r2SCAN gives Ge2IrRhY2 (space group Pmc2_1, No. 26) an energy above hull of 0.0 meV/atom, a cohesive energy of 5.80 eV/atom, a states at Fermi level of 0.35 per eV per atom, an unenhanced Sommerfeld coefficient of 4.92 mJ/(mol K²), a density of 9.16 g/cm³ and a formation energy with spin-orbit coupling of -1.034 eV/atom.

r2SCAN predicts that Sc2Mg (space group I4/mmm) has an energy above hull of 0.0 meV/atom, a cohesive energy of 3.29 eV/atom, a states at Fermi level of 0.54 per eV per atom, an unenhanced Sommerfeld coefficient of 3.78 mJ/(mol K²) and a density of 2.62 g/cm³.

r2SCAN predicts that Ca2Zn5In (space group Cmcm) has an energy above hull of 37 meV/atom, a cohesive energy of 2.05 eV/atom, a states at Fermi level of 0.50 per eV per atom, an unenhanced Sommerfeld coefficient of 9.36 mJ/(mol K²) and a density of 5.28 g/cm³.

r2SCAN predicts that SrCa5Mg2 (space group Immm) has an energy above hull of 81 meV/atom, a cohesive energy of 1.92 eV/atom, a states at Fermi level of 1.07 per eV per atom, an unenhanced Sommerfeld coefficient of 20.24 mJ/(mol K²) and a density of 1.75 g/cm³.

r2SCAN gives PSeY2 (space group R-3m, No. 166) an energy above hull of 0.0 meV/atom, a cohesive energy of 5.59 eV/atom, a states at Fermi level of 0.33 per eV per atom, an unenhanced Sommerfeld coefficient of 3.12 mJ/(mol K²) and a density of 5.09 g/cm³.

r2SCAN predicts that Ga3Ir (space group Imm2, No. 44) has an energy above hull of 80 meV/atom, a cohesive energy of 4.24 eV/atom, a states at Fermi level of 0.11 per eV per atom, an unenhanced Sommerfeld coefficient of 1.04 mJ/(mol K²), a density of 10.38 g/cm³ and a formation energy with spin-orbit coupling of -0.314 eV/atom. Experimentally, Ga3Ir (P42/mnm) has a formation enthalpy of -0.427 eV/atom (298 K, direct synthesis calorimetry).

r2SCAN gives Rh12ScZr3 (space group P4/mmm, No. 123) an energy above hull of 2 meV/atom, a cohesive energy of 6.11 eV/atom, a states at Fermi level of 0.87 per eV per atom, an unenhanced Sommerfeld coefficient of 32.8 mJ/(mol K²) and a density of 10.69 g/cm³.

r2SCAN predicts that AuGe4Pt2 (space group C2/m, No. 12) has an energy above hull of 60 meV/atom, a cohesive energy of 4.56 eV/atom, a states at Fermi level of 0.29 per eV per atom, an unenhanced Sommerfeld coefficient of 4.76 mJ/(mol K²), a density of 11.28 g/cm³ and a formation energy with spin-orbit coupling of -0.223 eV/atom.

r2SCAN predicts that NiPd3Y4 (space group Pm, No. 6) has an energy above hull of 11 meV/atom, a cohesive energy of 4.95 eV/atom, a states at Fermi level of 0.68 per eV per atom, an unenhanced Sommerfeld coefficient of 12.80 mJ/(mol K²) and a density of 7.01 g/cm³.

r2SCAN gives CuOPY (space group P4/nmm, No. 129) an energy above hull of 49 meV/atom, a cohesive energy of 5.50 eV/atom, a states at Fermi level of 0.34 per eV per atom, an unenhanced Sommerfeld coefficient of 3.20 mJ/(mol K²) and a density of 5.42 g/cm³.

r²SCAN+rVV10 predicts that Eu2IS (space group R-3m, No. 166) has an energy above hull of 16 meV/atom, a cohesive energy of 4.28 eV/atom, a states at Fermi level of 0.33 per eV per atom, an unenhanced Sommerfeld coefficient of 3.16 mJ/(mol K²), a density of 6.61 g/cm³ and a formation energy with spin-orbit coupling of -1.941 eV/atom.

r2SCAN gives Zr6SnSb2 (space group P-62m) an energy above hull of 23 meV/atom, a cohesive energy of 5.39 eV/atom, a states at Fermi level of 0.27 per eV per atom, an unenhanced Sommerfeld coefficient of 5.76 mJ/(mol K²), a density of 7.32 g/cm³ and a formation energy with spin-orbit coupling of -0.665 eV/atom.

r2SCAN gives Ir2RhSnY3Zn2 (space group Amm2, No. 38) an energy above hull of 43 meV/atom, a cohesive energy of 5.02 eV/atom, a states at Fermi level of 0.64 per eV per atom, an unenhanced Sommerfeld coefficient of 13.68 mJ/(mol K²), a density of 9.42 g/cm³ and a formation energy with spin-orbit coupling of -0.762 eV/atom.

r2SCAN predicts that MgTi (space group Cmme, No. 67) has an energy above hull of 28 meV/atom, a cohesive energy of 3.17 eV/atom, a states at Fermi level of 0.50 per eV per atom, an unenhanced Sommerfeld coefficient of 2.38 mJ/(mol K²) and a density of 3.08 g/cm³.

r2SCAN gives GaLa2Pd6Si (space group Pmmn, No. 59) an energy above hull of 53 meV/atom, a cohesive energy of 4.83 eV/atom, a states at Fermi level of 0.50 per eV per atom, an unenhanced Sommerfeld coefficient of 11.7 mJ/(mol K²) and a density of 8.48 g/cm³.

r2SCAN predicts that IrPt3V12 (space group Pmmm, No. 47) has an energy above hull of 3 meV/atom, a cohesive energy of 5.52 eV/atom, a states at Fermi level of 1.06 per eV per atom, an unenhanced Sommerfeld coefficient of 39.8 mJ/(mol K²), a density of 10.55 g/cm³ and a formation energy with spin-orbit coupling of -0.517 eV/atom.

r2SCAN predicts that AlIrZn2 (space group I4/mmm, No. 139) has an energy above hull of 75 meV/atom, a cohesive energy of 3.87 eV/atom, a states at Fermi level of 0.22 per eV per atom, an unenhanced Sommerfeld coefficient of 2.08 mJ/(mol K²), a density of 10.62 g/cm³ and a formation energy with spin-orbit coupling of -0.436 eV/atom.

r2SCAN predicts that Ag2La6Zn (space group P-3m1, No. 164) has an energy above hull of 59 meV/atom, a cohesive energy of 3.56 eV/atom, a states at Fermi level of 0.95 per eV per atom, an unenhanced Sommerfeld coefficient of 20.16 mJ/(mol K²) and a density of 6.74 g/cm³.

r²SCAN+rVV10 gives AsInY2 (space group R-3m, No. 166) an energy above hull of 106 meV/atom, a cohesive energy of 4.72 eV/atom, a states at Fermi level of 0.40 per eV per atom, an unenhanced Sommerfeld coefficient of 3.80 mJ/(mol K²) and a density of 5.65 g/cm³.

r2SCAN gives Al3GaSr2 (space group Pmm2, No. 25) an energy above hull of 18 meV/atom, a cohesive energy of 3.23 eV/atom, a states at Fermi level of 0.45 per eV per atom, an unenhanced Sommerfeld coefficient of 6.42 mJ/(mol K²) and a density of 3.27 g/cm³.

r2SCAN predicts that LaSn2 (space group Cmcm, No. 63) has an energy above hull of 31 meV/atom, a cohesive energy of 4.18 eV/atom, a states at Fermi level of 0.55 per eV per atom, an unenhanced Sommerfeld coefficient of 3.87 mJ/(mol K²), a density of 6.88 g/cm³ and a formation energy with spin-orbit coupling of -0.700 eV/atom.

r2SCAN gives Hf2ZrAl2 (space group P4/mbm) an energy above hull of 67 meV/atom, a cohesive energy of 5.50 eV/atom, a states at Fermi level of 0.92 per eV per atom, an unenhanced Sommerfeld coefficient of 10.85 mJ/(mol K²), a density of 8.38 g/cm³ and a formation energy with spin-orbit coupling of -0.382 eV/atom.

r2SCAN gives Ag2CuF5 (space group Pbam) an energy above hull of 31 meV/atom, a cohesive energy of 3.22 eV/atom, a states at Fermi level of 0.51 per eV per atom, an unenhanced Sommerfeld coefficient of 9.52 mJ/(mol K²) and a density of 6.34 g/cm³.

r2SCAN predicts that CoGa3Rh4 (space group Pmmm, No. 47) has an energy above hull of 16 meV/atom, a cohesive energy of 4.94 eV/atom, a states at Fermi level of 0.29 per eV per atom, an unenhanced Sommerfeld coefficient of 5.52 mJ/(mol K²) and a density of 10.57 g/cm³.